Computed values

When Pd2CoCuIn8 (I4/mmm, tetragonal) is calculated with PBEsol+DMFT, the electronic heat capacity coefficient γ is 17.71 mJ/(mol K²).
We ran r2SCAN meta-GGA on FeNiZn2 (P4/mmm) and found that its energy above hull is 57 meV/atom, its cohesive energy is 3.18 eV/atom, its states at Fermi level is 0.41 per eV per atom, its unenhanced Sommerfeld coefficient is 3.84 mJ/(mol K²) and its density is 8.41 g/cm³.
We ran r2SCAN+rVV10 on Ca4BiSbO (I4mm, tetragonal) and found that its isochoric heat capacity (50 K) is 55.3 J/(mol K), its isochoric heat capacity (100 K) is 111.3 J/(mol K), its isochoric heat capacity (200 K) is 151.2 J/(mol K), its isochoric heat capacity (298 K) is 163.1 J/(mol K), its isochoric heat capacity (600 K) is 171.5 J/(mol K) and its isochoric heat capacity (1000 K) is 173.6 J/(mol K).
When ZrTiPd2Cu2Al2 (P-4m2, tetragonal) is calculated with r2SCAN meta-GGA, the energy above hull is 13 meV/atom, the cohesive energy is 4.78 eV/atom, the states at Fermi level is 0.43 per eV per atom, the unenhanced Sommerfeld coefficient is 8.08 mJ/(mol K²) and the density is 7.36 g/cm³.
When PdAg4Au4 (I4/mmm, tetragonal) is calculated with r2SCAN meta-GGA, the energy above hull is 5 meV/atom, the cohesive energy is 3.35 eV/atom, the states at Fermi level is 0.24 per eV per atom, the unenhanced Sommerfeld coefficient is 5.13 mJ/(mol K²), the density is 14.35 g/cm³ and the formation energy with spin-orbit coupling is -0.094 eV/atom.
We ran r2SCAN meta-GGA on Fe3Ta2S8 (Pbam, orthorhombic) and found that its energy above hull is 56 meV/atom, its cohesive energy is 4.92 eV/atom, its states at Fermi level is 0.15 per eV per atom, its unenhanced Sommerfeld coefficient is 4.5 mJ/(mol K²), its density is 5.20 g/cm³ and its formation energy with spin-orbit coupling is -0.798 eV/atom.
When NiPdIn2 (P4/mmm, tetragonal) is calculated with PET-OMAD-S (machine-learned potential), the mean linear thermal expansion coefficient at 300 K is 18.21 10⁻⁶/K, the mean Grüneisen parameter at 300 K is 2.834, the heat capacity at constant pressure at 300 K is 101.40 J/(mol K) and the entropy at 298.15 K is 167.80 J/(mol K).
We ran r2SCAN meta-GGA on LaNi9Si4 (I4/mcm, tetragonal) and found that its energy above hull is 2 meV/atom, its cohesive energy is 5.18 eV/atom, its states at Fermi level is 0.68 per eV per atom, its unenhanced Sommerfeld coefficient is 22.3 mJ/(mol K²) and its density is 7.50 g/cm³. When it is measured, the Sommerfeld coefficient is 33 mJ/(mol K²) (at low temperatures, from the specific heat).
When Mg7In4 (P-6m2, hexagonal) is calculated with r2SCAN meta-GGA, the energy above hull is 11 meV/atom, the cohesive energy is 2.08 eV/atom, the states at Fermi level is 0.26 per eV per atom, the unenhanced Sommerfeld coefficient is 6.8 mJ/(mol K²) and the density is 4.06 g/cm³.
When Ba3Sc2HfO9 (P-3m1, trigonal) is calculated with r2SCAN meta-GGA, the energy above hull is 65 meV/atom, the cohesive energy is 6.32 eV/atom, the states at Fermi level is 0.48 per eV per atom, the unenhanced Sommerfeld coefficient is 17.1 mJ/(mol K²), the density is 6.24 g/cm³ and the formation energy with spin-orbit coupling is -3.251 eV/atom.
We ran r2SCAN meta-GGA on MgZnS2 (Cm, monoclinic) and found that its isochoric heat capacity (50 K) is 20.0 J/(mol K), its isochoric heat capacity (100 K) is 46.8 J/(mol K), its isochoric heat capacity (200 K) is 77.6 J/(mol K), its isochoric heat capacity (298 K) is 88.4 J/(mol K), its isochoric heat capacity (600 K) is 96.8 J/(mol K) and its isochoric heat capacity (1000 K) is 98.8 J/(mol K).
When Pd7Cu2Au3 (Fmmm, orthorhombic) is calculated with r2SCAN meta-GGA, the energy above hull is 11 meV/atom, the cohesive energy is 3.98 eV/atom, the states at Fermi level is 0.63 per eV per atom, the unenhanced Sommerfeld coefficient is 17.6 mJ/(mol K²), the density is 13.45 g/cm³ and the formation energy with spin-orbit coupling is -0.093 eV/atom.
When HfCoAs2 (P4/nmm, tetragonal) is calculated with r2SCAN meta-GGA, the energy above hull is 89 meV/atom, the cohesive energy is 4.82 eV/atom, the states at Fermi level is 0.31 per eV per atom, the unenhanced Sommerfeld coefficient is 2.92 mJ/(mol K²), the density is 10.08 g/cm³ and the formation energy with spin-orbit coupling is -0.607 eV/atom.
We ran r2SCAN meta-GGA on KGdCuS3 (Cmcm, orthorhombic) and found that its energy above hull is 74 meV/atom, its cohesive energy is 4.39 eV/atom, its states at Fermi level is 0.52 per eV per atom, its unenhanced Sommerfeld coefficient is 7.38 mJ/(mol K²) and its density is 4.07 g/cm³.
When Ba2Sr8Mg (P4/mmm, tetragonal) is calculated with r2SCAN meta-GGA, the energy above hull is 54 meV/atom, the cohesive energy is 1.80 eV/atom, the states at Fermi level is 0.45 per eV per atom, the unenhanced Sommerfeld coefficient is 11.8 mJ/(mol K²) and the density is 2.69 g/cm³.
When Ti3Nb3Ga2 (R32) is calculated with a learned potential, harmonic, at constant volume, without any electrons' part, on a structure that the potential relaxed and DFT didn't, the harmonic heat capacity at 298 K by a learned potential is 188.8 J/(mol K).